Simulation summary

When FeMnOTe (P21/m, No. 11) is calculated with r2SCAN, the theoretical band gap is 0.00 eV.

When Ru2TaSc (Pmma, No. 51) is calculated with r2SCAN, the volume-normalized absorption cross section of a small nanosphere in water (400–700 nm) is 9.0 μm²/μm³ and the volume-normalized absorption cross section of a small nanosphere in water (700–1350 nm) is 3.7 μm²/μm³.

We ran r2SCAN on Al2Au8Cu (P-1, No. 2) and found that its intraband plasma frequency is 5.64 eV, its RMS Fermi velocity is 8.93 ×10⁵ m/s, its product of electrical resistivity ρ and carrier mean free path λ is 14.6 ×10⁻¹⁶ Ω m², its lowest plasma frequency ω_p is 5.27 eV, its ħω_p (max) is 6.01 eV and its product of bulk resistivity and mean free path (ρ_0λ) along the optimal axis is 13.2 ×10⁻¹⁶ Ω m².

When NaGe3P3 (Pmc21, No. 26) (T = 300 K) is calculated with r2SCAN, the heat-carrier mean free path (median) is 28 nm, the v_median of heat-carrying phonons is 2.3 km s⁻¹ and the median lifetime of heat-carrying phonons is 11 ps.

When the CrMnCuO4(001) surface (Imma, No. 74) (Cu termination above 2 O, from the bulk band edges) is calculated with r2SCAN, the VBM depth below vacuum is 4.35 eV.

When tetragonal BaMoO4(001)/tetragonal BaCu2O2(001) is calculated with r²SCAN+rVV10, the work of separation (WoS) is 0.940 J/m2, the minimum atom–atom distance between film and substrate is 1.88 Å and the interface dipole barrier is 0.466 eV.

When the (11-1) surface of CuAlTeS (Cc) (ending in S over Al and, on the other side, ending in Cu over S and Cu) is calculated with r2SCAN, the surface energy averaged over both terminations is 0.51 J/m2 and the mean tensile surface stress τ (in-plane average) is -0.8 N/m.

We ran r²SCAN+rVV10 on Zn2La5O2 (Ima2, No. 46) and found that its B_0 is 59 GPa.

We ran r2SCAN on Bi2Rh2Sc7 (Imm2, No. 44) and found that its average Bader charge of Sc is 1.37 e, its average Bader charge of Rh is -3.08 e and its average Bader charge of Bi is -1.73 e.

We ran r2SCAN on perovskite-type Mn4C (Pm-3m, No. 221) (+1.2% [001] uniaxial strain) and found that its density of states within about 0.2 eV of the Fermi energy is 0.804 states/eV per atom, its electron spin polarization in an energy window around E_F is -25.29 % and its largest local magnetic moment (spin contribution) is 3.936 μ_B.

When Na3Sc2(BO3)3 (R-3c) is calculated with HSE06, the high-frequency dielectric constant is 2.65, the refractive index (RI) is 1.63, the double refraction is 0.037, the reflectivity below the band gap is 0.057 and the electronic polarisability is 18.0 Å³ per formula unit.

We ran PBEsol on Cu2Au13 (P-1, No. 2) and found that its min. optical phonon freq. at Γ (imag. as negative) is 37.88 cm-1.

When NiPdF6 (R-3) is calculated with r²SCAN+U, the band gap pressure coefficient is 13.8 meV/GPa, the theoretical volumetric deformation potential of the energy gap is -0.65 eV, the theoretical rate of change of the minimum vertical gap with the natural logarithm of volume is -0.88 eV, the d ln M/d ln V is -0.02 and the inverse volume compressibility is 47.5 GPa.

We ran r²SCAN+rVV10 on B0.56Zn0.21Si0.15K0.08O1.39 glass (remark: a learned potential made the glass) and found that its mass per unit volume is 2.710 g/cm^3, its Young's modulus is 41.268 GPa, its mean coordination of the cations is 3.856, its average bond length d_avg is 1.809 Å and its energy of formation is -2.424 eV atom⁻¹.

We ran r²SCAN + SOC on n-type conduction in Cd2MgS3 (Cmc21, No. 36) and found that its peak τ-scaled power factor σS²/τ at 300 K is 1.9 ×10¹⁰ W/(m K² s), its peak τ-scaled power factor σS²/τ at 600 K is 5.2 ×10¹⁰ W/(m K² s) and its peak τ-scaled power factor σS²/τ at 900 K is 9.4 ×10¹⁰ W/(m K² s).

When AuBaSe3 (P21/m, No. 11) is calculated with r²SCAN+rVV10, the visible light transmittance of a 10 nm film is 66 %, the energy width ΔE of the hyperbolic window is 1.63 eV and the average interband ε₂ between 800 and 2500 nm is 2.3.

When NiHf6As2 (P-62m, No. 189) is calculated with HISS, the density of states within about 0.2 eV of the Fermi energy is 0.403 states/eV per atom.

When GdLiCl4 (I41/a, No. 88) is calculated with r2SCAN (remark: the magnetic order is undecided), the magnetic moment is 1.17 μ_B/atom.

We ran rVV10 on BCl3 (P63/m, No. 176) (P = 4 GPa) and found that its V/N is 20.0 Å3/atom. When BCl3 (P63/m) at ambient pressure is measured, the volume is 26.21 Å³/atom (diffraction).

We ran HSE06 on Ba 3d5/2 in ZnBaO2 (P3121, No. 152) and found that its VBM-referenced binding energy (BE) is 773.53 eV.

We ran HSE06 + SOC on n-type conduction in GaInCu2S4 (I-4, No. 82) and found that its Seebeck coefficient at 300 K and a carrier concentration of 1e+18 cm⁻³ is -274 μV K⁻¹, its Seebeck coefficient at 300 K and a carrier concentration of 1e+19 cm⁻³ is -108 μV K⁻¹ and its Seebeck coefficient at 300 K and a carrier concentration of 1e+20 cm⁻³ is -29 μV K⁻¹.

When a substitutional Mg impurity at the Li site in PdLi2O2 (Immm, No. 71) is calculated with r²SCAN with HSE06 band edges (remark: further charges may be stable), the ZPL for capture of a valence-band hole (initial charge state 0) is 2.12 eV, the lattice relaxation energy for hole capture by the 0 charge state is 0.81 eV, the mean phonon energy ħω for hole capture at q = 0 is 63 meV, the lower-bound estimate of the Huang–Rhys parameter S for hole trapping in charge state 0 is 12.9, the classical hole capture barrier (q = 0) is 0.53 eV and the peak emission energy E_em for hole capture at charge 0 (if radiative) is 1.31 eV.

When PtFeTa4 (P4/mcc, No. 124) is calculated with r2SCAN, the magnetic moment is 0.13 μ_B/atom.

We ran PBEsol on HfZrZnN (C2/m) and found that its B_0 is 144 GPa.

We ran r2SCAN on PtCaP (P-6m2, No. 187) and found that its average Bader charge of Ca is 1.47 e, its average Bader charge of Pt is -0.94 e and its average Bader charge of P is -0.53 e.

We ran r2SCAN on a defect pair of a substitutional C impurity at the Si site and a substitutional Al impurity at the Si site in beta-Si3N4 (P63/m, No. 176) and found that its (0/1−) defect level above the top of the valence band is 0.88 eV, its (1−/2−) defect level above the top of the valence band is 3.86 eV and its (2−/3−) defect level above the top of the valence band is 4.11 eV.

We ran r2SCAN on V2NpLi3Se6 (P-1, No. 2) and found that its effective mass of holes in a direction inclined at 8° to [011] is 2.0 mₑ, its effective mass of holes in a direction inclined at 4° to [01−1] is 2.3 mₑ and its valence-band hole effective mass at an angle of 8° to the reciprocal axis a* is 6.9 mₑ.

We ran r²SCAN + SOC on CsMg4P3 (P4/mmm) and found that its valence-band spin splitting Δ_v is 0.00 meV, its valence-band linear Rashba/Dresselhaus spin-splitting coefficient is 0.00 eV Å, its CB spin splitting is 0.00 meV and its spin-splitting coefficient α for conduction electrons is 0.00 eV Å.

We ran r2SCAN on TiCo4Au (F-43m) and found that its crystal density is 10.5 g/cm^3.

We ran PBEsol on Pt3Ru5 (C2/m, No. 12) and found that its crystal density is 16.25 g/cm^3, its average nearest-neighbor distance is 2.665 Å, its lattice parameter a is 9.374 Å, its b is 5.385 Å, its lattice constant c is 4.694 Å and its β angle of the conventional unit cell is 109.9 deg.

When a thin film exposing the (100) face of Ta2ZrHfSi2 (ca. 8 Å thick, outermost tantalum exchanged for molybdenum) is calculated with HSE06, the magnetic moment is 0.18 μ_B/atom.

We ran a learned potential, on a structure that the potential relaxed and DFT didn't on ZrBa3OH8 (P-42m, No. 111) and found that its equilibrium volume V_0 from ML force field relaxation only (no DFT relaxation) is 14.93 Å3/atom, its E_f (MLIP energy and geometry, not DFT-relaxed) is -0.819 eV atom⁻¹ and its MLIP energy above competing phases (MLIP-relaxed structure, no DFT relaxation) is 159 meV per atom.